At the r2SCAN shifted to the HSE06 gap level, KGeON (space group #29) shows a refractive index at long wavelengths of 1.81, an electronic permittivity of 3.29, a refractive index at 589 nm of 1.84, a birefringence at long wavelengths of 0.021, a birefringence at 589 nm of 0.022 and a Abbe number of 38.

According to r2SCAN, RbK2TlI4 (space group P2/m, #10) has a lowest optical phonon at the zone centre (negative if imaginary) of 24.20 cm⁻¹, a mean electronic relative permittivity of 3.158 and a long-wavelength refractive index (mean over directions) of 1.777.

At the MACE-MPA-0 (machine-learned potential) level, LiMgPtSb (space group #216) shows a volume of 17 Å³/atom.

At the r2SCAN+rVV10, corrected for spin-orbit coupling level, monoclinic perovskite BiMnO<sub>3</sub> (space group #15) shows a computed band gap of 0.0 eV. In experiments on BiMnO3 (C2/c), the band gap is 0.9 eV (monoclinic distorted perovskite, powder, soft X-ray emission and absorption).

At the r2SCAN+rVV10 shifted to the HSE06 gap level, Na<sub>3</sub>La<sub>2</sub>NpSe<sub>6</sub> (space group #12) shows a computed onset above band gap of 0.12 eV, an onset of direct absorption at 10 per μm of 2.79 eV, a direct absorption at 589 nm of 0.00 per μm and an efficiency of an ideal solar cell 0.5 μm thick by direct absorption of 16.1 %.

At the PBEsol level, PbSn<sub>2</sub>ZnTe<sub>4</sub> (space group #10) shows a density of states within about 0.2 eV of the Fermi level of 0.203 states/eV per atom.

According to HSE06, Rb2LiPSe4 (space group Fddd) has a computed band gap of 2.7 eV.

According to HSE06, KBaUBr<sub>6</sub> (space group #163) has a sizes of the largest moments within atomic spheres (U) of 2.79 μB.

According to r2SCAN with HSE06 band edges, sulfur on the nitrogen site in Sr<sub>2</sub>O(CN<sub>2</sub>) (space group #166) (remark: further charges may be stable) has a transition level above valence band (+1/-1) of 2.81 eV and a transition level below conduction band (+1/-1) of 2.11 eV.

According to HSE06, LuScAu<sub>2</sub>O<sub>6</sub> (space group #10) (+1.5% isotropic strain within the (100) plane) has a computed smallest direct gap of 1.936 eV, an energy relative to the unstrained cell of 6.858 meV/atom and a mean in-plane stress, positive in tension of 5.366 GPa.

According to r2SCAN, SrZn<sub>6</sub>Al<sub>4</sub> (space group #187) has a width of hyperbolic range of 0.00 eV and a mean interband ε2 from 800 to 2500 nm of 81.

At the HSE06+D3 level, Al2Si4Se11 (space group P-1) shows a computed band gap of 2.5 eV.